| Compound | Space group | Functional | Result | experiment |
|---|---|---|---|---|
| KrCl2 | #72 | r2SCAN+D3 | crystallographic density Dx 2.34 g/cm^3; formation energy ΔEcp relative to the most competing phases 23 meV atom⁻¹ | - |
| LiBaP | #187 | r²SCAN | εs 21.3 | - |
| LaMgSb | I4/mmm | GGA-PBE | total magnetic moment per atom 0.00 μB per atom | - |
| hexagonal close-packed Lu | - | GGA-PBE | V/N 29.0 Å3/atom | volume 29.69 Å³/atom (diffraction) |